DFT results

Ag3FO4S in #215, 16 GPa by HISS -> calculated band gap Eg 3.47 eV
barium lutetium oxide (Ba3Lu2O6) in #139 by vdW-DF2 -> calculated band gap Eg 2.36 eV
La2Ir2ZnPd intermetallic in #12 by HSE12s -> calculated band gap Eg 0.00 eV
actinium platinum iodide (AcPtI) in #164 by HSE06 -> calculated band gap Eg 0.95 eV
strontium cadmium phosphide (SrCd2P2) in #164 by r2SCAN -> calculated band gap Eg 1.22 eV [experiment: band gap 1.29 eV (a direct gap, at 298 K, by photoluminescence, on a powder)]
MnAuZn2 intermetallic in #119, (100) face, 4.0 Å thick film by r2SCAN -> calculated band gap Eg 0.00 eV
magnesium cadmium zinc sulfide (MgCdZn2S4) in #7 by r2SCANh -> calculated band gap Eg 3.35 eV
Li2B4O7 (LTB) in #110 by HSEsol -> calculated band gap Eg 7.61 eV [experiment: optical gap 7.3 eV (absorption edge)]
calcium bismuth oxide (Ca4Bi2O) in #11 by HSE06 -> calculated band gap Eg 0.57 eV
AlGe3N5 in C2/m by HSE06 -> calculated band gap Eg 2.63 eV
Co4AgAl5 intermetallic in #123 by HSE06 -> calculated band gap Eg 0.00 eV
magnesium zinc sulfide (MgZn3S4) in #6 by GW (G₀W₀@r2SCAN) -> calculated band gap Eg 4.01 eV [experiment: Zn0.75Mg0.25S (alloy, P63mc): band gap 3.95 eV (film, 300 K, optical transmission)]
dysprosium thulium nitride (Dy2TmN3) in #164 by r2SCAN (remark: 4f levels left out) -> calculated band gap Eg 0.40 eV
hafnium vanadium platinum sulfide (HfVPtS6) in #156 by r2SCAN -> calculated band gap Eg 0.00 eV
hafnium cobalt carbide (Hf3CoC) in #63 by r2SCAN -> calculated band gap Eg 0.00 eV
potassium protactinium plutonium telluride (K3Pa2PuTe6) in #12 by HSE06 -> calculated band gap Eg 0.00 eV
Sr2AlNbO6 in Fm-3m by DSH -> calculated band gap Eg 5.56 eV
magnesium molybdenum selenide (MgMo2Se4) in #227 by HSE06 (remark: not the ground state) -> calculated band gap Eg 1.09 eV
NiAuBi in F-43m by HSE06 -> calculated band gap Eg 0.00 eV
C14H14O5 in #2 by HSE06 -> calculated band gap Eg 2.85 eV
actinium iron iridium oxide (AcFeIrO6) in #149 by HSE06 -> calculated band gap Eg 1.53 eV
Heusler Co2MnSb, 3 GPa by HSE06 -> calculated band gap Eg 0.00 eV
barium zinc chromium oxide (BaZnCr2O8) in #148 by HSE06 -> calculated band gap Eg 4.11 eV
CuC2N3 (copper(I) dicyanamide) in #62 by LC-ωPBE -> calculated band gap Eg 9.30 eV
V3CoNi2 intermetallic in #123 by r2SCAN -> calculated band gap Eg 0.00 eV
C18H24N2O4Pd in #2 by r2SCAN+rVV10 -> calculated band gap Eg 2.83 eV
B3Ba5FO9 in #62, geometry: r2SCAN by LC-ωPBE -> calculated band gap Eg 11.11 eV [experiment: optical gap 5.3 eV (orthorhombic, Sr5(BO3)3F type, single crystal, 300 K, optical absorption)]
FGeLiO2 in #12 by G0W0 with spin-orbit coupling -> calculated band gap Eg 7.41 eV
ScZr4Cd intermetallic in #65 by HSE06 (remark: doubtful: it relaxed to a cell whose proportions differ from the given one's by over 8%) -> calculated band gap Eg 0.00 eV
sodium lead neptunium sulfide (Na3Pb2NpS6) in #12 by HSE06 -> calculated band gap Eg 1.31 eV
antifluorite sodium selenide, structure from r2SCAN with the rVV10 vdW correction by QSGW with the vertex -> calculated band gap Eg 4.56 eV
barium nickel rhodium germanide (BaNiRhGe2) in #119 by HSE06 -> calculated band gap Eg 0.00 eV